{"compound": "BaNiSc2S4", "space_group": "Cmcm, no. 63", "method": "r²SCAN", "theoretical E_g^dir [eV]": 0.22}
{"compound": "Na2Ta4O11", "space_group": "R-3c", "system": "on the r2SCAN structure", "method": "G0W0@r²SCAN", "theoretical E_g^dir [eV]": 5.49, "experimental value": "smallest direct gap = 4.5 eV (powder, UV-vis diffuse reflectance)"}
{"compound": "Cu3CdTi4O12", "space_group": "Im-3, no. 204", "method": "r²SCAN0", "theoretical E_g^dir [eV]": 4.77}
{"compound": "Ac2MnPuS6", "space_group": "R-3, no. 148", "method": "HSE", "theoretical E_g^dir [eV]": 1.44}
{"compound": "MnZrS3", "space_group": "P21/m, no. 11", "method": "HSE", "theoretical E_g^dir [eV]": 1.34}
{"compound": "RbNaGa2Br8", "space_group": "R-3", "method": "HSE", "theoretical E_g^dir [eV]": 4.79, "theoretical E_gap with SO coupling [eV]": 4.63, "theoretical lowest direct bandgap including spin-orbit interaction [eV]": 4.63}
{"compound": "LaMn3Cr4O12", "space_group": "Im-3, no. 204", "method": "HSE", "theoretical E_g^dir [eV]": 3.37}
{"compound": "monoclinic AlNbO4", "space_group": "C2/m, no. 12", "method": "HSE", "theoretical E_g^dir [eV]": 5.47, "density [g/cm³]": 4.36, "energy relative to the most stable decomposition products [meV/atom]": -32}
{"compound": "C8H13N2O5P", "space_group": "Pc, no. 7", "method": "r²SCAN+rVV10", "theoretical E_g^dir [eV]": 3.65}
{"compound": "ThP2O7", "space_group": "P-1, no. 2", "method": "HSEsol", "theoretical E_g^dir [eV]": 7.45, "theoretical E_gap with SO coupling [eV]": 7.39, "density [g/cm³]": 3.91, "energy relative to the most stable decomposition products [meV/atom]": 4, "experimental value": "ThP2O7 (α, cubic, Pa-3): density = 4.06 g/cm³ (powder)"}
{"compound": "VICl", "space_group": "C2/m, no. 12", "method": "r²SCAN+U+rVV10", "theoretical E_g^dir [eV]": 2.79, "theoretical E_gap with SO coupling [eV]": 2.77}
{"compound": "Cs2KIrCl6", "space_group": "Fm-3m, no. 225", "method": "HSE", "theoretical E_g^dir [eV]": 3.55, "theoretical E_gap with SO coupling [eV]": 3.35, "theoretical lowest direct bandgap including spin-orbit interaction [eV]": 3.35}
{"compound": "SrNiTeO6", "space_group": "P312, no. 149", "method": "HSE", "theoretical E_g^dir [eV]": 3.26, "theoretical E_gap with SO coupling [eV]": 3.20}
{"compound": "GeTe2O8", "space_group": "Cc", "method": "HSE", "theoretical E_g^dir [eV]": 3.46}
{"compound": "K2MgCrF6", "space_group": "I4/mmm, no. 139", "method": "HSE", "theoretical E_g^dir [eV]": 4.26}
{"compound": "NiSb3O6", "space_group": "P-1, no. 2", "method": "r²SCAN+U+rVV10", "theoretical E_g^dir [eV]": 1.89}
{"compound": "Rb2IBr8", "space_group": "P-1, no. 2", "method": "HSE", "theoretical E_g^dir [eV]": 0.76, "theoretical E_gap with SO coupling [eV]": 0.67}
{"compound": "RbK2TbV2O8", "space_group": "P-3m1, no. 164", "method": "HSE", "remark": "4f levels left out", "theoretical E_g^dir [eV]": 5.10, "theoretical E_gap with SO coupling [eV]": 4.95}
{"compound": "C14H15NO2", "space_group": "Aea2, no. 41", "method": "r²SCAN+rVV10", "theoretical E_g^dir [eV]": 2.62}
{"compound": "RbRhSeS", "space_group": "R3m, no. 160", "method": "HSE", "theoretical E_g^dir [eV]": 2.12, "theoretical E_gap with SO coupling [eV]": 1.94}
{"compound": "RbCeAuSe3", "space_group": "Cmcm, no. 63", "method": "HSE", "theoretical E_g^dir [eV]": 1.58, "theoretical E_gap with SO coupling [eV]": 1.24, "theoretical lowest direct bandgap including spin-orbit interaction [eV]": 1.41}
{"compound": "DyCo(CN)6", "space_group": "P63/mmc, no. 194", "method": "HSE", "remark": "4f levels left out", "theoretical E_g^dir [eV]": 6.26}
{"compound": "Cu2SiSe3", "space_group": "Cc, no. 9", "method": "r²SCAN", "theoretical E_g^dir [eV]": 0.68}
{"compound": "MgBH3", "space_group": "Pnma, no. 62", "method": "r²SCAN", "theoretical E_g^dir [eV]": 2.43}
{"compound": "Rb2CuCl4", "space_group": "Cmce, no. 64", "method": "revPBE", "theoretical E_g^dir [eV]": 1.31}
{"compound": "SeS", "space_group": "P1", "method": "HSE", "theoretical E_g^dir [eV]": 2.47, "theoretical E_gap with SO coupling [eV]": 2.19}
{"compound": "CsCdInBr6", "space_group": "P312, no. 149", "method": "HSE", "theoretical E_g^dir [eV]": 3.98, "theoretical E_gap with SO coupling [eV]": 3.82, "theoretical lowest direct bandgap including spin-orbit interaction [eV]": 3.83}
{"compound": "Na2SrGeS4", "space_group": "R3c, no. 161", "method": "r²SCANh", "theoretical E_g^dir [eV]": 3.87, "experimental value": "band gap = 3.8 eV (powder, optical absorption edge)"}
{"compound": "As2Se3", "space_group": "P21/c, no. 14", "method": "HSE", "theoretical E_g^dir [eV]": 2.44, "theoretical E_gap with SO coupling [eV]": 2.22, "experimental value": "As2Se3 (amorphous): optical gap = 1.73 eV (optical absorption and reflectivity); As2Se3 (phase not stated): smallest direct gap = 2.0 eV (single crystal, 300 K, optical absorption)"}
{"compound": "LiSr4B3P6", "space_group": "Im-3m, no. 229", "method": "r²SCAN", "theoretical E_g^dir [eV]": 1.92}
{"compound": "Cs5AgI4", "space_group": "I4/mmm", "method": "HSE", "theoretical E_g^dir [eV]": 2.10, "theoretical E_gap with SO coupling [eV]": 2.09, "theoretical lowest direct bandgap including spin-orbit interaction [eV]": 2.09}
{"compound": "MnTiGeO6", "space_group": "Pmn21, no. 31", "method": "r²SCAN+U", "theoretical E_g^dir [eV]": 1.80}